DFT results

## Hf2SnC MAX phase
DFT-PBE results
ΔHf: -0.8 eV/atom

## PdInBi in P63mc
PBEsol+DMFT results
largest paramagnetic-state d-shell local moment at long times: 0.000 μ_B
largest unscreened (instantaneous) d-shell local moment: 0.672 μ_B
quasiparticle mass enhancement factor m*/mb: 1.007

## Cl12 Mn5 Sn1 in C2/m
r²SCAN+U+rVV10 results
fully spin-polarised energy range at the top of the valence band: 0.08 eV
energy separation between the spin-up and spin-down conduction band minima: 0.27 eV

## Hf2 Sn1 Y1 in Cmcm
DFT (r2SCAN) results
site-resolved magnetic moment (Y): 0.06 μ_B

## Cu1 Mn7 O48 P12 in P1
r²SCAN+U results
minimum phosphorus–oxygen bond distance d_min: 1.51 Å
minimum manganese–oxygen bond distance d_min: 1.84 Å
minimum copper–oxygen bond distance d_min: 1.93 Å

## Co1 Fe1 Si1 Ti1 in F-43m
optB86b-vdW results
net magnetization: 0.2 μB/atom
experiment: saturation moment per atom = 0.3108 μB (magnetometry)

## Mn1 O6 Pd1 Te1 in P312
r²SCAN+U results
largest atomic magnetic moment: 2.63 μ_B
magnetisation μ0M: 0.00 T
energy of the lowest non-ferromagnetic order relative to the ferromagnetic state: -17 meV per magnetic atom

## Cu2TeS3 in Cc, (110) surface, ending in S over Te and CuS, from the bulk band edges
DFT (r2SCAN) results
surface electron affinity: 4.3 eV

## Ca1 Ga7 in C2/m
DFT (r2SCAN) results
volume-normalized absorption cross section of a small nanosphere in water (400–700 nm): 6.7 μm²/μm³
volume-normalized absorption cross section of a small nanosphere in water (700–1350 nm): 2.6 μm²/μm³

## Al1 Mg1 Ni2 in Fm-3m
DFT (r2SCAN) results
Ni 3d orbital occupancy per atom: 9.0
nickel 3d band centre (filled states only, Fermi level at zero): -2.01 eV
Al 3p orbital occupancy per atom: 2.9
aluminum 3p band centre (filled states only, Fermi level at zero): -3.57 eV

## Ga1 P3 Sr3 in Cmce
r²SCAN+rVV10 results
bulk modulus B: 53 GPa

## Co4 Hf2 Sc1 Si4 in Immm
DFT (r2SCAN) results
volume scaling exponent of the magnetic moment: 4.78
bulk modulus (K): 176 GPa

## Ag2 Mg3 Rh1 in P4/mmm
DFT (r2SCAN) results
unscreened plasma energy of the conduction electrons: 6.35 eV
lowest unscreened intraband plasma energy over electric-field directions: 6.22 eV
LSPR quality factor −ε′/ε″ (λ = 633 nm): 1.4
total solar absorptance of an opaque surface: 24 %
daylight transmission at 10 nm thickness: 36 %
width of the hyperbolic frequency range: 0.00 eV

## zinc-blende Si0.5Ge0.5, vacant Ge site neighboring a substitutional Sb impurity at the Si site (VGe–SbSi), long-range-ordered alloy
hybrid DFT (HSE06) results
remark: Sb_Si–v_Ge(-1) can rearrange into a lower defect; Sb_Si–v_Ge can rearrange into a lower defect; v_Ge(-2) can rearrange into a lower defect
E_bind for Sb_{Si}^{+} + Va_{Ge}^{2-} ⇌ (Sb_{Si}–Va_{Ge})^{-} (positive means attraction): 1.90 eV

## C2 Zr3 in P-3m1, under biaxial strain of -1.5% in the (11-20) plane
DFT (r2SCAN) results
cell volume per atom: 15 Å³/atom

## Ca2BiVO6 in Cmc21
DFT (r2SCAN) results
average phonon frequency of the Ca atoms: 209 1/cm
average phonon frequency of the Bi atoms: 115 1/cm
average phonon frequency of the V atoms: 420 1/cm
average phonon frequency of the O atoms: 405 1/cm

## Ni5Pt in Amm2
DFT (r2SCAN) results
computed Eg (with SOC): 0.00 eV

## CrB-type CaSi (010) surface
DFT (r2SCAN) results
work function: 1.9 eV

## As1 B5 N3 P1 in Imm2, pressurized to 6 GPa
DFT-PBEsol results
lowest zone-center optical phonon frequency (negative if imaginary): 146.9 1/cm
Tr(κL)/3 at 300 K: 110.8 W/m-K
κl,avg (300 K, no isotope scattering): 117.3 W/m-K

## Mo1 Ta1 W2 in Immm
DFT (r2SCAN) results
G: 127 GPa
Young modulus: 331 GPa
Poisson's ratio: 0.30
density: 16.5 g/cm3
bulk modulus (K): 280 GPa
universal anisotropy: 0.15

## Cd3 Cu2 P10 in R3m
r²SCAN shifted to the HSE06 gap results
computed absorption edge offset above Eg: 0.19 eV
energy at which direct absorption first reaches 10 per micrometre: 2.09 eV
589 nm absorption coefficient due to k-conserving transitions: 11 per μm
η_max of an ideal 0.5 μm thick solar cell (direct transitions only): 24.7 %

## CaZnOS in P63mc, Zn vacancy
r²SCAN with HSE06 band edges results
(4+/3+) transition level above the valence band: 0.07 eV
(4+/3+) transition level below the conduction band: 3.97 eV
(3+/2+) triple donor level above the valence band: 0.30 eV
(3+/2+) triple donor level below the conduction band: 3.74 eV
(2+/0) transition level above the valence band: 0.78 eV
(2+/0) transition level below the conduction band: 3.27 eV

## ordered CaGa0.5Al1.5 in R-3m
DFT (r2SCAN) results
λ_dip (reflectance): 520 nm
reflectance at the dip minimum: 51 %

## In1 La2 Rh3 in R-3m
DFT (r2SCAN) results
computed electronic band gap: 0.0 eV

## Ag1 Br6 Cs1 Tl1 in C2
r²SCAN+rVV10 results
cell volume per atom: 38 Å³/atom

## P2 Si1 Zn1 in I-42d, temperature: 300
Boltzmann equation in PET-MAD, on a structure that the potential relaxed and DFT didn't results
directionally averaged lattice contribution to the thermal conductivity at 300 K (MLFF + BTE): 25.82 W/m-K
highest principal lattice thermal conductivity at 300 K from the Peierls–Boltzmann equation with a machine-learned force field: 26.43 W/m-K
smallest principal value of the MLIP-based BTE lattice thermal conductivity tensor at 300 K: 24.60 W/m-K
ratio of maximum to minimum directional lattice thermal conductivity at 300 K from the Boltzmann transport equation with a machine learning interatomic potential: 1.07
average lattice thermal conductivity without isotope scattering at 300 K from the Boltzmann transport equation with a machine-learned interatomic potential: 26.82 W/m-K
avg. phonon linewidth/frequency (300 K, BTE, ML potential): 0.65 %

## Co2 Mn3 in R-3m
DFT (r2SCAN) results
G: 79 GPa
Young modulus: 196 GPa

## As2 Ga3 P2 Sb1 in P3m1, pressurized to 4 GPa
DFT (r2SCAN) results
cell volume per atom: 23 Å³/atom

## Co2RuZnN in P4/mmm
DFT (r2SCAN) results
Co 3d PDOS at EF (states/eV/Co atom): 0.59
Ru 4d PDOS at EF (states/eV/Ru atom): 0.74
Zn 3d PDOS at EF (states/eV/Zn atom): 0.004
N 2p PDOS at EF (states/eV/N atom): 0.16

## ordered Cd0.25Zn0.75Se0.25Te0.75 in Amm2
DFT (r2SCAN) results
density: 5.572 g/cm3
mean nearest-neighbour (NN) spacing: 2.609 Å
cell length a: 4.320 Å
b-axis length: 8.668 Å
c: 12.26 Å
average distance from the Cd site to its 4 nearest neighbors: 2.751 Å

## Ca1 Mn1 Se2 in P-4m2
DFT (r2SCAN) results
ΔHf: -1.4 eV/atom

## Al1 Ir5 Mg2 P2 in P4/mbm
DFT (r2SCAN) results
principal component of the electric field gradient at the magnesium site: 0.84 ×10²¹ V/m²
EFG asymmetry parameter η at the Mg site: 0.50
abs(CQ) for Mg: 4.05 MHz
frequency of the uppermost Mg NQR line: 1.16 MHz
principal component of the electric field gradient at the aluminum site: 0.00 ×10²¹ V/m²
principal component of the electric field gradient at the phosphorus site: -2.51 ×10²¹ V/m²